First-principles data

Mo2IrRh in P4/mmm
functional: DFT-r2SCAN
density of states within about 0.2 eV of the Fermi level: 0.493 states/eV per atom
mean Fermi velocity: 7.247 10⁵ m/s
Drude plasma energy (mean over directions): 7.375 eV
Drude plasma energy (in the basal plane): 7.564 eV
Drude plasma energy (along c): 6.982 eV
resistivity times mean free path, ρλ (mean over directions): 7.565 10⁻¹⁶ Ω m²

Rb2MgB2O5 in C2
functional: a hybrid's calculation of manganese's light (HSE06 ΔSCF on r2SCAN+U's structure, scaled to measurement)
energy of Mn²⁺'s emission: 2.07 eV

Co2Ag3Al3 in Cm
functional: HSE03
density of states within about 0.2 eV of the Fermi level: 0.240 states/eV per atom
spin polarisation near the Fermi level: -7.96 %
largest spin moment on one atom: 1.895 μB

Hg(C5H3N6)2·2H2O in P21/c
functional: r2SCAN+rVV10
depth of the self-trapped hole's level: 1.07 eV
hole self-trapping energy: 0.388 eV

RbTmO2 in R-3m, vanadium on the thulium site
functional: r2SCAN with HSE06 band edges
emission width at 300 K (hole capture at charge 0): 0.64 eV

BaYAuSe3 in Cmcm, n-type conduction
functional: r2SCAN + SOC
highest power factor over relaxation time (300 K): 6.4 ×10¹⁰ W/(m K² s)
highest power factor over relaxation time (600 K): 18 ×10¹⁰ W/(m K² s)
highest power factor over relaxation time (900 K): 31 ×10¹⁰ W/(m K² s)

RhAsS in Pca21
functional: DFT-r2SCAN
band gap's slope at 300 K (by thermal expansion): -0.07 meV/K
band gap's zero point shift (by thermal expansion): -15 meV
band gap's shift at 300 K (by thermal expansion): -27 meV

Sr4GeAs4 in P-43n
functional: r2SCAN+rVV10
distance to the next valence band: 0.00 eV

ZrFeRhGa in F-43m, 12 GPa
functional: DFT-PBEsol
remark: without LO-TO splitting
top optical phonon: 250 cm-1

Sc5Ni2 in C2/c
functional: DFT-r2SCAN
unscreened plasma energy of free electrons: 1.78 eV
least unscreened plasma energy over polarisations: 1.50 eV
lowest plasmon: 12.83 eV
plasmonic quality −ε1/ε2 at 633 nm: 0.08
sunlight absorbed by an opaque piece: 46 %
daylight through a 10 nm film: 27 %

C4H5CoN9 in P21/c
functional: DFT-HSE06
calculated band gap: 3.09 eV

DyHg in Pm-3m
functional: DFT-r2SCAN
states at the Fermi level per eV per atom of its element (Dy 5d): 1.08
states at the Fermi level per eV per atom of its element (Hg 5d): 0.036

Fe2(SeO4)3 in R-3
functional: r2SCAN+U
mean electron mass: 17.00 m_e

HoMn2O5 in Pbam
functional: r2SCAN+U
elastic constant (C44): 103 GPa
elastic constant (C55): 89.7 GPa
elastic constant (C66): 83.1 GPa

Mg2CrTaO6 in P21/m
functional: DFT-HSE06
calculated band gap: 3.94 eV

Na2TiGeO5 in P4/nmm
functional: DFT-r2SCAN
static permittivity: 10.7

FeCoSi in P-62m
functional: PBEsol+DMFT
largest lasting moment of a d shell in the paramagnet: 1.697 μB
largest instantaneous moment of a d shell: 2.215 μB

Ra2YCo3O7 in P2/m
functional: r2SCAN+U
volume: 14.0 Å³/atom

GeAsP in C2
functional: r2SCAN+rVV10
vibrational free energy (50 K): 39 meV/atom
vibrational free energy (100 K): 36 meV/atom
vibrational free energy (200 K): 20 meV/atom
vibrational free energy (298 K): -6 meV/atom
vibrational free energy (600 K): -127 meV/atom
vibrational free energy (1000 K): -347 meV/atom

BiSeBr in P21/m
functional: DFT (LDA)
lowest optical phonon at the zone centre (negative if imaginary): 37.58 cm⁻¹

Rb4OBr2 in I4/mmm
functional: r2SCAN+rVV10
elastic constant (C11): 38.1 GPa
elastic constant (C12): 4.4 GPa
elastic constant (C13): 8.4 GPa
elastic constant (C33): 36.8 GPa
elastic constant (C44): 3.6 GPa
elastic constant (C66): 6.2 GPa

Nb2Rh2GaBi in I-42d
functional: DFT-r2SCAN
energy of formation: -0.43 eV/atom

amorphous Hf–Lu–Y–O (19.2 at.% Hf, 10.8 at.% Lu, 6.1 at.% Y and 63.8 at.% O)
functional: r2SCAN+rVV10
remark: a learned potential made the glass
density: 8.717 g/cm³
Young's modulus: 140.139 GPa
mean coordination of the cations: 6.361
mean bond length: 2.181 Å
formation energy: -3.778 eV/atom

YNiRu2B in P4/mmm
functional: DFT-r2SCAN
resistivity times mean free path along worst axis: 23.5 ×10⁻¹⁶ Ω m²
spin polarisation of current: -15 %

Rb2NaGaF6 in Fm-3m, at 300 K
functional: DFT-r2SCAN
frequency below which heat is carried (50%): 50 cm-1
frequency below which heat is carried (90%): 101 cm-1

(100) Ta4Cr surface in I4/m, 3.6 Å thick layer
functional: rev-vdW-DF2+SOC
density of states within about 0.2 eV of the Fermi level: 1.060 states/eV per atom
largest spin moment on one atom: 3.370 μB
largest orbital moment on one atom, in size: 0.090 μB

cubic ScS(100)/hexagonal NbSe2(0001) interface
functional: r2SCAN+rVV10
work of separation: 1.39 J/m²
shortest distance across: 2.56 Å
contact potential: -2.93 eV

CaB2C2 in I4/mcm, at 300 K
functional: DFT-r2SCAN
frequency below which heat is carried (50%): 258 cm-1
frequency below which heat is carried (90%): 670 cm-1

KBa2CrCl8 in P-1
functional: r2SCAN+U+rVV10
calculated band gap: 2.53 eV

LiPtBi2 in P-3m1
functional: DFT-r2SCAN
permittivity at 633 nm (ε1): -9.3
permittivity at 633 nm (ε2): 25

SrLaMnSnO6 in P1
functional: r2SCAN+U
elastic constant (C45): -0.1 GPa
elastic constant (C46): -2.8 GPa
elastic constant (C56): 4.0 GPa

ordered Zn0.5Hg0.5Te in P3m1, (11-20) in-plane biaxial strain of +1.5%
functional: WC
calculated band gap: 0.00 eV